Simulation summary

Within r2SCAN meta-GGA, TiTaCrIr [#216] is found to have a modulus of rigidity (G) of 109 GPa, a Young's modulus (Y) of 284 GPa, a transverse contraction ratio of 0.31, a calculated density of 13.3 g cm⁻³, a bulk modulus of 245 GPa and a universal anisotropy factor A_U of 0.43.

Within r2SCAN meta-GGA, ZrTi3In2N2 [#156] is found to have a modulus of rigidity (G) of 97 GPa and a Young's modulus (Y) of 240 GPa.

Within r2SCAN meta-GGA, CaCu2Si [P63/mmc] is found to have a modulus of rigidity (G) of 43.9 GPa, a Young's modulus (Y) of 110 GPa, a transverse contraction ratio of 0.25, a calculated density of 4.57 g cm⁻³, a bulk modulus of 69.8 GPa and a universal anisotropy factor A_U of 2.2.

CaRhGa6 [P4/mmm] was studied in r2SCAN meta-GGA, where its modulus of rigidity (G) equals 31 GPa and its Young's modulus (Y) equals 82 GPa.

Fe3Ga3Ge2 [#2] was studied in r2SCAN meta-GGA, where its modulus of rigidity (G) equals 46 GPa and its Young's modulus (Y) equals 119 GPa.

Within r2SCAN meta-GGA, Mg3Pt3Zn2 [#71] is found to have a modulus of rigidity (G) of 56.4 GPa, a Young's modulus (Y) of 147 GPa, a transverse contraction ratio of 0.31, a calculated density of 10.8 g cm⁻³, a bulk modulus of 127 GPa and a universal anisotropy factor A_U of 1.1.

Sc3IrAg2 [#164] was studied in r2SCAN meta-GGA, where its modulus of rigidity (G) equals 37 GPa and its Young's modulus (Y) equals 100 GPa.

Within r2SCAN meta-GGA, Li2YScSe2S2 [#166] is found to have a modulus of rigidity (G) of 32 GPa and a Young's modulus (Y) of 79 GPa.

ZrReB4 [#65] was studied in r2SCAN meta-GGA, where its modulus of rigidity (G) equals 196 GPa and its Young's modulus (Y) equals 477 GPa.

MnPd4Bi [C2/m] was studied in r2SCAN meta-GGA, where its modulus of rigidity (G) equals 27.4 GPa, its Young's modulus (Y) equals 77.1 GPa, its transverse contraction ratio equals 0.41, its calculated density equals 11.5 g cm⁻³, its bulk modulus equals 135 GPa and its universal anisotropy factor A_U equals 2.7.

Ti6Ni7Ga16 [#225] was studied in r2SCAN meta-GGA, where its modulus of rigidity (G) equals 78.9 GPa, its Young's modulus (Y) equals 199 GPa, its transverse contraction ratio equals 0.26, its calculated density equals 7.41 g cm⁻³, its bulk modulus equals 137 GPa and its universal anisotropy factor A_U equals 0.28.

Within r2SCAN meta-GGA, HfCr6Ge6 [#38] is found to have a modulus of rigidity (G) of 88.5 GPa, a Young's modulus (Y) of 200 GPa, a transverse contraction ratio of 0.13, a calculated density of 7.92 g cm⁻³, a bulk modulus of 87.9 GPa and a universal anisotropy factor A_U of 0.13.

Within r2SCAN+rVV10, Ca2BiSb2 [#71] is found to have a modulus of rigidity (G) of 21.1 GPa, a Young's modulus (Y) of 55.1 GPa, a transverse contraction ratio of 0.30, a calculated density of 5.90 g cm⁻³, a bulk modulus of 46.3 GPa and a universal anisotropy factor A_U of 1.5.

Within r2SCAN+U, Sr3LaMn2W2O12 [P1] is found to have a modulus of rigidity (G) of 61.5 GPa, a Young's modulus (Y) of 161 GPa, a transverse contraction ratio of 0.31, a calculated density of 6.82 g cm⁻³, a bulk modulus of 141 GPa and a universal anisotropy factor A_U of 0.15.

Within r2SCAN meta-GGA, Pd8Au2Hg [#12] is found to have a modulus of rigidity (G) of 36 GPa and a Young's modulus (Y) of 101 GPa.

Ca2Au2In [#71] was studied in r2SCAN meta-GGA, where its modulus of rigidity (G) equals 22.0 GPa, its Young's modulus (Y) equals 58.7 GPa, its transverse contraction ratio equals 0.33, its calculated density equals 7.94 g cm⁻³, its bulk modulus equals 56.3 GPa and its universal anisotropy factor A_U equals 1.2.

Ba2InSb2F [#19] was studied in r2SCAN+rVV10, where its modulus of rigidity (G) equals 19 GPa and its Young's modulus (Y) equals 49 GPa.

Within r2SCAN meta-GGA, IrPtSi [#216] is found to have a modulus of rigidity (G) of 101 GPa, a Young's modulus (Y) of 267 GPa, a transverse contraction ratio of 0.33, a calculated density of 15.4 g cm⁻³, a bulk modulus of 260 GPa and a universal anisotropy factor A_U of 1.2.

CaLa2AlN [#123] was studied in r2SCAN+rVV10, where its modulus of rigidity (G) equals 45.5 GPa, its Young's modulus (Y) equals 111 GPa, its transverse contraction ratio equals 0.22, its calculated density equals 4.71 g cm⁻³, its bulk modulus equals 66.3 GPa and its universal anisotropy factor A_U equals 0.04.

Within r2SCAN meta-GGA, Zr2Fe2Si2C [C2/m] is found to have a modulus of rigidity (G) of 101 GPa, a Young's modulus (Y) of 252 GPa, a transverse contraction ratio of 0.25, a calculated density of 6.14 g cm⁻³, a bulk modulus of 167 GPa and a universal anisotropy factor A_U of 0.60.

Within r2SCAN meta-GGA, Y6Mg23Se [#225] is found to have a modulus of rigidity (G) of 24.2 GPa, a Young's modulus (Y) of 61.7 GPa, a transverse contraction ratio of 0.27, a calculated density of 2.68 g cm⁻³, a bulk modulus of 45.4 GPa and a universal anisotropy factor A_U of 1.5.

Within r2SCAN meta-GGA, Nb2Mn3Fe [#194] is found to have a modulus of rigidity (G) of 96.3 GPa, a Young's modulus (Y) of 235 GPa, a transverse contraction ratio of 0.22, a calculated density of 8.11 g cm⁻³, a bulk modulus of 140 GPa and a universal anisotropy factor A_U of 0.02.

Within r2SCAN+rVV10, AgAl2SbSe2 [#119] is found to have a modulus of rigidity (G) of 20 GPa and a Young's modulus (Y) of 54 GPa.

Within r2SCAN+rVV10, boron nitride [#187] is found to have a modulus of rigidity (G) of 101 GPa, a Young's modulus (Y) of 247 GPa, a transverse contraction ratio of 0.22, a calculated density of 2.34 g cm⁻³, a bulk modulus of 35.6 GPa and a universal anisotropy factor A_U of 67. Experiment gives BN (F-43m) a Poisson's ratio of 0.12 (single crystal, dense-aggregate value from single-crystal elastic constants). Experiment gives BN (cubic, F-43m) a shear modulus of 409 GPa and a bulk modulus of 370 GPa. Experiment gives BN (hexagonal, P63/mmc) a Young's modulus of 33.9 GPa (ceramic, 296 K, hot-pressed, anisotropic, perpendicular direction). Experiment gives BN (phase not stated) a density of 2.25 g/cm³ (ceramic, 0 to 5% porosity).